Simulation summary

[a learned potential, harmonic, on a structure that the potential relaxed and DFT didn't] Ag2InGaSe4 (space group I-4, tetragonal), element: Ag: wavenumber of the lowest-lying q = 0 optical phonon computed with an ML potential (negative for an unstable mode) = 23 1/cm, maximum phonon frequency at Γ from a machine-learned interatomic potential (no NAC) = 249 1/cm, lowest cell-doubling zone-boundary phonon frequency (MLIP, imaginary modes shown as negative) = 23 1/cm, MLIP minimum phonon frequency ω_min (negative if imaginary, otherwise 0) = 0 1/cm, MLIP maximum phonon frequency = 268 1/cm, ⟨ωph⟩ (ML potential) = 137 1/cm
[rev-vdW-DF2] AlBCO (space group P3m1, trigonal), 2D form, 5-layer: energy of cleavage = 0.5 J m⁻²
[DFT (PBEsol)] Sc3Zr5Co4Si8 (space group Pm): crystallographic density Dx = 5.57 g/cc, N(EF) = 0.86 per eV per atom
[r2SCAN+U] ScZr2V2F15 (space group R3c, rhombohedral): average volume per atom = 16 Å³ per atom
[r2SCAN meta-GGA] BaB2O4 (space group Pbcn, orthorhombic): average volume per atom = 14 Å³ per atom; vs experimental value: BaB2O4 (R3c): volume 13.75 Å³/atom (98 K, diffraction)
[r2SCAN+rVV10] PtI4 (space group Fdd2, orthorhombic) (remark: the magnetic order is undecided): maximum local magnetic moment = 0.10 Bohr magnetons, magnetisation μ0M = 0.03 T, absolute DOS spin polarization at EF = 28 %, FM stabilisation energy against the most favourable competing order = 2 meV per magnetic atom
[HSE06 hybrid DFT] rhombohedral YOF (space group R-3m, rhombohedral): average volume per atom = 13 Å³ per atom; vs experimental value: volume 13.10 Å³/atom (diffraction)
[r2SCAN meta-GGA] Ga3Pt (space group Pm-3n, cubic), at the lattice parameters of Ti3Pt: mean density of states in a window of roughly ±0.2 eV centred on EF = 0.378 states/eV per atom
[r2SCAN+rVV10] TiO(OH)2 (space group Amm2, orthorhombic): net spin moment = 0.0 μB per atom
[r2SCAN meta-GGA] ZrIrSn (space group F-43m, cubic): energy relative to competing phases = 14 meV atom⁻¹
[HSE06@PBE] zinc-blende ZnSe (space group F-43m, cubic): computed min. direct gap = 2.390 eV; vs experimental value: band gap 2.7 eV (zincblende, 298 K)
[MACE-MPA-0 (machine-learned potential)] B2 AlPt (space group Pm-3m, cubic): average volume per atom = 15 Å³ per atom
[DFT (PBEsol)] Cu2SiO3 (space group Cmc21, orthorhombic): crystallographic density Dx = 4.772 g/cc, average nearest-neighbour interatomic distance = 1.711 Å, a = 10.87 Å, lattice parameter b = 5.184 Å, c = 5.021 Å, mean bond length between the Cu site and its 4 nearest neighbours = 2.242 Å
[r2SCAN, from the Fermi surface] Mn2RhH (space group I-4m2, tetragonal): ⟨ωp⟩ = 2.59 eV
[GFN1-xTB (tight binding)] face-centered cubic Pt, biaxially strained by +2.4% in the (001) plane: average volume per atom = 17 Å³ per atom; vs experimental value: unstrained Pt (Fm-3m): volume 15.09 Å³/atom (diffraction)
[PET-OMat-S (machine-learned potential)] PdSb (space group P63/mmc), started as wurtzite: average volume per atom = 25 Å³ per atom